formula & symmetry & system & method & remark & calculated Eg (direct) [eV] & measured \\
\hline
Li2O & P42/mnm & -3.6% biaxial strain in the (110) plane & PBE0 & - & 5.743 & - \\
tetragonal CsNa2BN2 & I4/mmm & - & DD-r2SCANH & - & 4.833 & - \\
Sr2ScSbO6 & - & (010) film, roughly 11 angstroms thick & HISS+SOC & - & 4.442 & - \\
HfZr2Pt4Sb4 & I-42m & - & HSEsol & - & 1.957 & - \\
trigonal Ba3P2O2Se6 & P-3m1 & - & r²SCAN & - & 1.430 & - \\
monoclinic Ca2ZnO3 & Cc & - & GW (G₀W₀@HSE06) & - & 5.008 & - \\
cubic perovskite BaTiO3 & - & - & GW (G₀W₀@PBE) & - & 3.169 & band gap 3.41 eV (thermal gap from high-temperature equilibrium conductivity (above 600 C), conductivity minimum vs PO2) \\
orthorhombic Na2SeO4 & Cmcm & in the Na2SO4 lattice & HSE06@PBE & - & 5.718 & - \\
chalcopyrite AgAlS2 & I-42d & +2% biaxial strain in the (100) plane, other dimensions held & AM05 & - & 1.792 & unstrained AgAlS2 (I-42d): band gap 3.13 eV (single crystal, room-temperature gap) \\
orthorhombic Ag3PS4 & Pmn2_1 & (100)-plane biaxial strain: +1% & HISS & - & 2.740 & unstrained Ag3PS4 (Pmn21): optical gap 2.43 eV (at room temperature, by diffuse reflectance) \\
monoclinic ordered Hf0.5Zr0.5Se1.75Te0.25 & Pm & -0.75% uniaxial strain parallel to [100] & B3PW91 & - & 0.908 & - \\
monoclinic BaLaCuS3 (010) surface & P2_1/m & 4.1 Å thick film & BEEF-vdW & doubtful: the result may have an error that comes from the set-up or the analysis & 1.480 & - \\
rhombohedral MgPbSSe & R3m & - & LDA (VWN) & - & 1.002 & - \\
trigonal SnC & P3m1 & - & GGA-PBEsol & - & 0.826 & - \\
trigonal ordered Mg0.125Zn0.875O & P3m1 & (0001)-plane biaxial strain: -3% & DD-r2SCANH & - & 3.781 & - \\
elpasolite Cs2NaScCl6 & - & - & HSE & - & 5.566 & - \\